{"formula": "C12H36Cl12O6S6Tc3", "sg": "P-1", "case": "at p = 3 GPa", "xc": "r2SCAN+rVV10", "a [Å]": 8.236, "b [Å]": 8.532, "cell length c [Å]": 12.62, "mass density [g/cc]": 2.337, "average distance from each atom to its closest neighbor [Å]": 1.402, "minimum first-shell coordination distance d_min of Cl [Å]": 2.296, "lab value": "C12H36Cl12O6S6Tc3 (P-1): a = 8.703, b = 8.968, c = 13.901 Å (200 K, X-ray diffraction, on the paper's own axes)"}
{"formula": "Ta2W4Mo", "sg": "R-3m", "xc": "DFT (r2SCAN)", "remark": "without LO-TO splitting", "highest-frequency Γ mode without LO–TO splitting [cm^-1]": 240}
{"formula": "GaHfCo2", "sg": "Fm-3m", "xc": "DFT (r2SCAN)", "volume dependence of the magnetic moment, ∂ln m/∂ln V": 1.76, "hydrostatic bulk modulus [GPa]": 164}
{"formula": "BiYO3(0001) slab", "sg": "R-3", "case": "4.9-Å-thick slab", "xc": "hybrid DFT (HSE06)", "calculated minimum direct band gap [eV]": 2.765, "lab value": "BiYO3 (defective fluorite-type cubic, Fm-3m): smallest direct gap 3.6 eV (film, spectroscopic ellipsometry and optical transmission)"}
{"formula": "Sn6Ir4La", "sg": "I-42m", "xc": "DFT (r2SCAN)", "N_5d(EF) of La in states/(eV·La atom)": 0.33, "N_4f(EF) of La in states/(eV·La atom)": 0.064, "N_5d(EF) of Ir in states/(eV·Ir atom)": 0.33, "N_5s(EF) of Sn in states/(eV·Sn atom)": 0.031, "N_5p(EF) of Sn in states/(eV·Sn atom)": 0.22}
{"formula": "V4GaSiN2", "sg": "P-6m2", "xc": "DFT (r2SCAN)", "principal EFG component Vzz at the Ga site [×10²¹ V/m²]": -13.6, "Ga-site field-gradient asymmetry parameter": 0.09, "size of the Ga NMR quadrupolar coupling CQ [MHz]": 56.1, "frequency of the uppermost Ga NQR line [MHz]": 28.1, "principal EFG component Vzz at the Si site [×10²¹ V/m²]": -7.45, "Si-site field-gradient asymmetry parameter": 0.07}
{"formula": "In3GaO6", "sg": "R-3", "case": "(12-32) surface", "xc": "DFT (r2SCAN)", "surface energy σ [J m-2]": 1.40}
{"formula": "RbCu2BrCl2", "sg": "P21/m", "xc": "r2SCAN+rVV10", "nearest-neighbour bond length d(Cu–Cl) [Å]": 2.31, "nearest-neighbour bond length d(Cu–Br) [Å]": 2.51, "nearest-neighbour bond length d(Rb–Cl) [Å]": 3.27}
{"formula": "amorphous Ge0.43Se0.4As0.17", "xc": "r2SCAN+rVV10", "remark": "a learned potential made the glass; this method failed its lab check; its conductivities tend to be low", "Allen-Feldman thermal conductivity at 100 K [W/mK]": 0.171, "Allen-Feldman thermal conductivity at 150 K [W/mK]": 0.184, "Allen-Feldman thermal conductivity at 200 K [W/mK]": 0.190, "Allen-Feldman thermal conductivity at 250 K [W/mK]": 0.193, "Allen-Feldman thermal conductivity at 400 K [W/mK]": 0.196, "Allen-Feldman thermal conductivity at 500 K [W/mK]": 0.197}
{"formula": "TiMn2S4", "sg": "Cm", "case": "at a temperature of 300 K", "xc": "DFT (r2SCAN)", "heat-carrier mean free path (median) [nm]": 14, "median vg of heat-carrying phonons [km s⁻¹]": 2.7, "median relaxation time τ of the heat carriers [ps]": 4.4}
{"formula": "Sc3PdO6", "sg": "R-3", "xc": "DFT (r2SCAN)", "band-gap shift per unit pressure [meV/GPa]": -9.4, "calculated band-gap deformation potential dE_g/d ln V [eV]": 1.66, "calculated change in the smallest direct energy gap per unit volumetric strain [eV]": 1.98, "volume dependence of the magnetic moment, ∂ln m/∂ln V": 0.11, "hydrostatic bulk modulus [GPa]": 176}
{"formula": "Ba5As2OTe", "sg": "P4/mmm", "xc": "MACE-MPA-0 (machine-learned potential)", "average volume per atom [A^3/atom]": 36.9}
{"formula": "Pd5AgV2", "sg": "I4/mmm", "xc": "SevenNet-l3i5 (machine-learned potential)", "remark": "not the ground state", "Hill-averaged shear modulus GH [GPa]": 56.08, "Hill-averaged Young's modulus [GPa]": 150.8, "stiffness matrix element C11 [GPa]": 247.8, "stiffness matrix element C12 [GPa]": 89.96, "stiffness matrix element C13 [GPa]": 141.9, "stiffness matrix element C33 [GPa]": 213.7}
{"formula": "Cs4Na2BiSb", "sg": "P-6m2", "xc": "r2SCAN+rVV10 shifted to the HSE06 gap", "static refractive index n(0)": 2.70, "optical dielectric constant": 7.27, "n at 589 nm": 3.12, "zero-frequency electronic birefringence Δn(0)": 0.126, "birefringence (λ = 589 nm)": 0.303, "direct absorption onset at α = 1 μm⁻¹ [eV]": 1.12}
{"formula": "O3-CrKS2", "xc": "DFT (r2SCAN)", "K root mean square displacement (1D RMSD) at 298 K [Å]": 0.115, "Cr root mean square displacement (1D RMSD) at 298 K [Å]": 0.076, "S root mean square displacement (1D RMSD) at 298 K [Å]": 0.082}
{"formula": "antifluorite Li2Te", "case": "ε_biax = -1% in the (001) plane", "xc": "LC-ωPBE", "wavenumber of the lowest-lying optical phonon at the Brillouin zone centre (negative if imaginary) [cm^-1]": 272.9}
{"formula": "EuNi2B2C", "sg": "I4/mmm", "xc": "DFT (r2SCAN)", "interband contribution to ε2 at 0.5 eV": 42, "interband contribution to ε2 at 0.75 eV": 37, "interband contribution to ε2 at 1 eV": 26, "interband contribution to ε2 at 1.25 eV": 24, "interband contribution to ε2 at 1.5 eV": 22, "interband contribution to ε2 at 2 eV": 18}
{"formula": "Sr3Th2UN6", "sg": "C2/m", "xc": "DFT (r2SCAN)", "mean Bader charge on strontium atoms [e]": 1.37, "mean Bader charge on thorium atoms [e]": 2.25, "mean Bader charge on uranium atoms [e]": 2.29, "mean Bader charge on nitrogen atoms [e]": -1.82}
{"formula": "PbB4O7", "sg": "Pmn21", "case": "B interstitial (B_i)", "xc": "r2SCAN with HSE06 band edges", "remark": "further charges may be stable", "(+3/+2) charge transition level above the VBM [eV]": 3.58, "(+3/+2) charge transition level below the CBM [eV]": 2.05, "(+2/+1) charge transition level above the VBM [eV]": 4.25, "(+2/+1) charge transition level below the CBM [eV]": 1.37}
{"formula": "AlInMg2", "sg": "I4/mmm", "xc": "DFT (r2SCAN)", "principal EFG component Vzz at the Mg site [×10²¹ V/m²]": 0.02, "principal EFG component Vzz at the In site [×10²¹ V/m²]": -1.66, "In-site field-gradient asymmetry parameter": 0.00, "size of the In NMR quadrupolar coupling CQ [MHz]": 31.0, "frequency of the uppermost In NQR line [MHz]": 5.16, "principal EFG component Vzz at the Al site [×10²¹ V/m²]": -0.96}
{"formula": "FeCo2Ge3", "sg": "Pmma", "xc": "DFT (r2SCAN)", "mass density [g/cc]": 7.81, "formation energy ΔEcp relative to the most competing phases [meV atom⁻¹]": 112, "cohesive energy [eV atom⁻¹]": 4.32, "total density of states (TDOS) at EF [per eV per atom]": 0.45}
{"formula": "CaC2-type LaC2", "xc": "DFT (r2SCAN)", "mass density [g/cc]": 5.26, "formation energy ΔEcp relative to the most competing phases [meV atom⁻¹]": -16, "cohesive energy [eV atom⁻¹]": 6.71, "total density of states (TDOS) at EF [per eV per atom]": 0.33, "lab value": "density 5290 kg/m³ (CaC2 type)"}
{"formula": "SnIn2BaBr6", "sg": "R3", "xc": "r2SCAN+rVV10", "valence-band separation Ev1 − Ev2 [eV]": 0.05}
{"formula": "In2Sn2Se5", "sg": "C2/m", "xc": "hybrid DFT (HSE06)", "calculated VBM–CBM gap [eV]": 0.33}